Computed values

AlGaSb₂ (R3m, #160) was studied in r²SCAN with spin–orbit coupling (remark: The undoped crystal's own electrons and holes change the coefficient by 10 μV/K or more up to 10¹⁸ per cm³ at 600 K and up to 10¹⁹ at 900 K, and the second set's often at heavier doping and lower temperature too. Those values hang on the gap, and on giving electrons and holes the same relaxation time. r2SCAN usually makes a gap too narrow. HSE06 gives these bands a gap of 0.81 eV), where its undoped Seebeck coefficient with scattering by density of states (300 K) equals -848 μV/K, its undoped Seebeck coefficient with scattering by density of states (600 K) equals -422 μV/K and its undoped Seebeck coefficient with scattering by density of states (900 K) equals -282 μV/K.

Within r²SCAN, Ga₃NiTa₂ (P6₃/mmc, #194) is found to have a states at the Fermi level of 0.32 per eV per atom.

3R-CuInO₂ was studied in r²SCAN, where its mean lattice thermal conductivity at 300 K equals 32.66 W/(m K), its lattice thermal conductivity across the c axis at 300 K equals 29.06 W/(m K), its lattice thermal conductivity along the c axis at 300 K equals 39.87 W/(m K) and its mean lattice thermal conductivity at 300 K with a single isotope of each element equals 33.57 W/(m K).

ZnO(101̄0) covered by Mo was studied in r²SCAN, where its interface energy equals 1.67 J/m².

Within r²SCAN, Er₂Na₂B₂TeO₁₀ (P2₁/c, #14) is found to have a highest polar longitudinal frequency of 1468 cm-1.

CoNaRbO₃ (C2/c, #15) was studied in r²SCAN+U, where its electron effective mass equals 2.10 electron masses.

Al₃InSb₄ (Pmm2, #25) was studied in HSE, where its calculated band gap equals 1.52 eV.

FeMg₂AsO₆ (R3, #146) was studied in r²SCAN+U, where its rms displacement along one axis at 298 K (Mg) equals 0.068 Å, its rms displacement along one axis at 298 K (Fe) equals 0.062 Å, its rms displacement along one axis at 298 K (As) equals 0.051 Å and its rms displacement along one axis at 298 K (O) equals 0.067 Å.

Within r²SCAN with spin–orbit coupling, AlBaGeF (P4/nmm, #129) (remark: The undoped crystal's own electrons and holes change the coefficient by 10 μV/K or more up to 10²⁰ per cm³ at 300 K, up to 10²¹ at 600 K and up to 10²¹ at 900 K, and the second set's often at heavier doping and lower temperature too. Those values hang on the overlap, and on giving electrons and holes the same relaxation time. r2SCAN can close a real gap. HSE06 gives these bands no gap) is found to have a undoped Seebeck coefficient with scattering by density of states (300 K) of -20 μV/K, a undoped Seebeck coefficient with scattering by density of states (600 K) of -40 μV/K and a undoped Seebeck coefficient with scattering by density of states (900 K) of -43 μV/K.

Al₂Mn₃Si₃ (P1̄, #2) was studied in r²SCAN, where its largest spin moment within a sphere equals 1.83 μB.

Experimentally, Hf2Cs3P5S18 (Cc) has a volume of 27.99 Å³/atom (180 K, diffraction). Within r²SCAN+rVV10, Hf₂Cs₃P₅S₁₈ (Cc, #9) is found to have a volume of 27.9 Å³ per atom.

Within r²SCAN+rVV10 shifted to the HSE06 gap, C₁₀H₉N₃O₃ (P1̄, #2) is found to have an onset of direct absorption at 1 per μm of 4.03 eV, a calculated onset above band gap of 0.02 eV, an onset of direct absorption at 10 per μm of 4.05 eV, a direct absorption at 589 nm of 0.00 per μm and an efficiency of an ideal solar cell 0.5 μm thick by direct absorption of 0.0 %.

Within r²SCAN+rVV10, Cs2TcI5Cl (I4mm) is found to have a volume of 39.6 Å³ per atom.

Within r²SCAN, TiCu₂SrS₄ (I222, #23) is found to have a mean electronic permittivity of 8.21.

Rh₂SrAs₂ (P2₁/c, #14) was studied in GGA-PBEsol, where its plasma energy equals 2.4 eV, its root mean square Fermi speed equals 0.37 ×10⁶ m/s, its states of both spins at Fermi level equals 0.31 per eV per atom, its electron phonon coupling lambda equals 0.31, its transport electron phonon coupling equals 0.33 and its phonon energy below which half of the transport coupling lies equals 13 meV.

Zn₃AgMg₂ (R3̄m, #166) was studied in HSEsol, where its volume equals 16.6 Å³ per atom.